{"compound": "Y2AgAl", "space_group": "Pmma", "method": "DFT (r2SCAN)", "elastic constant (C11) [GPa]": 114, "elastic constant (C12) [GPa]": 49.5, "elastic constant (C13) [GPa]": 39.1, "elastic constant (C22) [GPa]": 93.1, "elastic constant (C23) [GPa]": 54.3, "elastic constant (C33) [GPa]": 121}
{"compound": "Sc6Ru5In", "space_group": "No. 71", "method": "DFT (r2SCAN)", "elastic constant (C44) [GPa]": 57.0, "elastic constant (C55) [GPa]": 76.5, "elastic constant (C66) [GPa]": 55.3}
{"compound": "ScZr3Co8", "space_group": "R3m", "method": "DFT (r2SCAN)", "elastic constant (C11) [GPa]": 272, "elastic constant (C12) [GPa]": 109, "elastic constant (C13) [GPa]": 96.2, "elastic constant (C33) [GPa]": 283, "elastic constant (C44) [GPa]": 66.0, "elastic constant (C14) [GPa]": -19.3}
{"compound": "La2CoB10", "space_group": "Pbam", "method": "DFT (r2SCAN)", "elastic constant (C44) [GPa]": 136, "elastic constant (C55) [GPa]": 134, "elastic constant (C66) [GPa]": 202}
{"compound": "Ni20Ga3B6", "space_group": "No. 225", "method": "DFT (r2SCAN)", "elastic constant (C11) [GPa]": 349, "elastic constant (C12) [GPa]": 182, "elastic constant (C44) [GPa]": 93.1}
{"compound": "CaLaAuSi3", "space_group": "Fmmm", "method": "DFT (r2SCAN)", "elastic constant (C44) [GPa]": 41.5, "elastic constant (C55) [GPa]": 63.9, "elastic constant (C66) [GPa]": 52.0}
{"compound": "ZnIn2TeSe3", "space_group": "No. 1", "method": "r2SCAN+rVV10", "elastic constant (C11) [GPa]": 50.8, "elastic constant (C12) [GPa]": 31.3, "elastic constant (C13) [GPa]": 28.4, "elastic constant (C22) [GPa]": 52.0, "elastic constant (C23) [GPa]": 28.4, "elastic constant (C33) [GPa]": 52.1}
{"compound": "HoAgTe2", "space_group": "P-421m", "method": "r2SCAN+rVV10", "elastic constant (C11) [GPa]": 72.2, "elastic constant (C12) [GPa]": 35.1, "elastic constant (C13) [GPa]": 40.0, "elastic constant (C33) [GPa]": 67.1, "elastic constant (C44) [GPa]": 28.6, "elastic constant (C66) [GPa]": 40.2}
{"compound": "CsNiCl3", "space_group": "No. 194", "method": "r2SCAN+U+rVV10", "elastic constant (C11) [GPa]": 39.3, "elastic constant (C12) [GPa]": 13.7, "elastic constant (C13) [GPa]": 8.5, "elastic constant (C33) [GPa]": 66.4, "elastic constant (C44) [GPa]": 8.1, "measured": "C11 35.8 GPa (295 K, ultrasonic phase comparison), C13 10 GPa (295 K, ultrasonic phase comparison), C33 62.5 GPa (295 K, ultrasonic phase comparison), C44 6 GPa (295 K, ultrasonic phase comparison)"}
{"compound": "CrIrTe4", "space_group": "No. 12", "method": "r2SCAN+rVV10", "elastic constant (C11) [GPa]": 55.2, "elastic constant (C12) [GPa]": 43.6, "elastic constant (C13) [GPa]": 28.0, "elastic constant (C22) [GPa]": 107, "elastic constant (C23) [GPa]": 30.1, "elastic constant (C33) [GPa]": 104}
{"compound": "C12H12Br4O2", "space_group": "No. 15", "method": "r2SCAN+rVV10", "elastic constant (C11) [GPa]": 22.9, "elastic constant (C12) [GPa]": 14.3, "elastic constant (C13) [GPa]": 4.2, "elastic constant (C22) [GPa]": 22.8, "elastic constant (C23) [GPa]": 5.0, "elastic constant (C33) [GPa]": 21.2}
{"compound": "Sr2Mg5In5", "space_group": "No. 47", "method": "DFT (r2SCAN)", "elastic constant (C44) [GPa]": 17.1, "elastic constant (C55) [GPa]": 16.8, "elastic constant (C66) [GPa]": 23.9}
{"compound": "SrSiS3", "space_group": "No. 12", "method": "DFT (r2SCAN)", "elastic constant (C46) [GPa]": -0.2}
{"compound": "α-Bi2Sn2O7", "space_group": "No. 9", "method": "DFT (r2SCAN)", "elastic constant (C44) [GPa]": 66.6, "elastic constant (C55) [GPa]": 55.6, "elastic constant (C66) [GPa]": 61.0, "elastic constant (C15) [GPa]": 19.8, "elastic constant (C25) [GPa]": -0.7, "elastic constant (C35) [GPa]": 1.4}
{"compound": "Sc2ZrSe", "space_group": "No. 63", "method": "DFT (r2SCAN)", "elastic constant (C44) [GPa]": 50.3, "elastic constant (C55) [GPa]": 82.3, "elastic constant (C66) [GPa]": 58.6}
{"compound": "BaAg2TiF8", "space_group": "No. 10", "method": "DFT (r2SCAN)", "elastic constant (C11) [GPa]": 74.6, "elastic constant (C12) [GPa]": 35.3, "elastic constant (C13) [GPa]": 28.8, "elastic constant (C22) [GPa]": 110, "elastic constant (C23) [GPa]": 31.5, "elastic constant (C33) [GPa]": 55.1}